As2 Cd1 La2 Mn1 O2 (P-4m2, No. 115) by HSE06 hybrid DFT => theoretical direct band gap 1.84 eV
S24 Sb4 Sc4 Sn7 (C2/m, No. 12) by HSE06+D3 => theoretical direct band gap 0.96 eV, theoretical band-gap energy (incl. SOC) 0.88 eV, ρ_calc 3.93 g/cm3, formation energy with respect to competing phases 74 meV/atom
Br5 Cl2 Ge2 Rb3 (I4/mmm, No. 139) by HSE06 hybrid DFT => theoretical direct band gap 1.34 eV, theoretical band-gap energy (incl. SOC) 1.27 eV
Br3 Cl1 Ru1 (Cmcm, No. 63) by HSE06 hybrid DFT => theoretical direct band gap 1.85 eV
NaAuNpSe3 (Cmcm) by HSE06 hybrid DFT => theoretical direct band gap 1.54 eV
Er2P3N7 (P-421m) by HSE06 hybrid DFT (remark: 4f levels left out) => theoretical direct band gap 5.27 eV
Hg1 Li1 O1 (C2/m, No. 12) by HSE06 hybrid DFT => theoretical direct band gap 2.62 eV, theoretical band-gap energy (incl. SOC) 2.29 eV, theoretical smallest direct gap including spin–orbit coupling (SOC) 2.59 eV
La1 O6 Y3 (Ia-3, No. 206) by HSE06 hybrid DFT => theoretical direct band gap 5.56 eV, ρ_calc 5.32 g/cm3, formation energy with respect to competing phases 26 meV/atom
As2 Co1 O7 Sr1 (P21/c, No. 14) by r²SCAN+U => theoretical direct band gap 3.31 eV
Mg2 Si1 Te4 (I-4, No. 82) by HSE06 hybrid DFT => theoretical direct band gap 2.31 eV
Li2Cr2SnO6 (Cmce) by r²SCAN+U => theoretical direct band gap 3.57 eV, theoretical band-gap energy (incl. SOC) 3.55 eV
Ge1 In2 N4 Zn1 (I-42m, No. 121) by HSE06 hybrid DFT => theoretical direct band gap 1.54 eV
Au2 K2 S4 Sn1 (P-1, No. 2), r2SCAN+rVV10 optimized structure by G0W0 from HSE06 => theoretical direct band gap 3.72 eV
Sr2Ga6O9S2 (R32) by r²SCANh => theoretical direct band gap 4.59 eV, theoretical band-gap energy (incl. SOC) 4.18 eV, ρ_calc 4.87 g/cm3, formation energy with respect to competing phases 51 meV/atom
Ti(SO4)(OH)2 (P21/c) by r2SCAN meta-GGA => theoretical direct band gap 3.44 eV
Ca2 O4 Pb1 (P-62m, No. 189) by HSE06 hybrid DFT => theoretical direct band gap 3.09 eV
AgCrO4 (P21/c) by HSE06 hybrid DFT => theoretical direct band gap 1.56 eV
Br6 Ga1 Tl1 U1 (P-31c, No. 163) by HSE06 hybrid DFT => theoretical direct band gap 2.27 eV
O8 Tb1 Tl1 W2 (C2/c, No. 15) by r2SCAN meta-GGA (remark: 4f levels left out) => theoretical direct band gap 3.62 eV, theoretical band-gap energy (incl. SOC) 3.46 eV, theoretical smallest direct gap including spin–orbit coupling (SOC) 3.55 eV
Ba4RhAsI2 (P2/m) by HSE06 hybrid DFT => theoretical direct band gap 1.51 eV, theoretical band-gap energy (incl. SOC) 1.21 eV, theoretical smallest direct gap including spin–orbit coupling (SOC) 1.51 eV
C3 Mg2 (C2/m, No. 12) by HSE06 hybrid DFT => theoretical direct band gap 3.10 eV, theoretical band-gap energy (incl. SOC) 2.30 eV
Ca2 Cr1 O6 Zr1 (P21/c, No. 14) by HSE06 hybrid DFT => theoretical direct band gap 2.54 eV
C-type Dy2O3 by BEEF-vdW (remark: 4f levels left out) => theoretical direct band gap 4.01 eV [lab value: band gap 4.9 eV]
C10H12F6O6 (P21/c, No. 14) by HSE06 hybrid DFT => theoretical direct band gap 7.26 eV, theoretical band-gap energy (incl. SOC) 7.22 eV
O6 Os1 Ru1 Sr1 (P312, No. 149) by HSE06 hybrid DFT => theoretical direct band gap 1.47 eV
Lu4C3 (I-43d) by r2SCAN meta-GGA => theoretical direct band gap 0.81 eV
Zn5Se4S (R3m) by HSE06 hybrid DFT => theoretical direct band gap 2.46 eV, theoretical band-gap energy (incl. SOC) 2.32 eV, theoretical smallest direct gap including spin–orbit coupling (SOC) 2.32 eV [lab value: ZnS0.2Se0.8 (P63mc): band gap 2.84 eV (nanostructure, UV-vis absorption edge)]
Mo1 O7 Y2 (P21, No. 4) by r²SCAN+rVV10 => theoretical direct band gap 2.79 eV
Ge1 Mg1 O6 Te1 (P42nm, No. 102) by HSE06 hybrid DFT => theoretical direct band gap 3.10 eV, theoretical band-gap energy (incl. SOC) 3.11 eV
Cu3 K2 O12 Se4 (P-1, No. 2) by r2SCAN meta-GGA => theoretical direct band gap 1.18 eV
Cr3 F1 O12 Sr5 (P21, No. 4) by HSE06 hybrid DFT => theoretical direct band gap 2.29 eV
Eu(H2PO4)2·H2O (P-1, No. 2) by HSE06 hybrid DFT => theoretical direct band gap 2.66 eV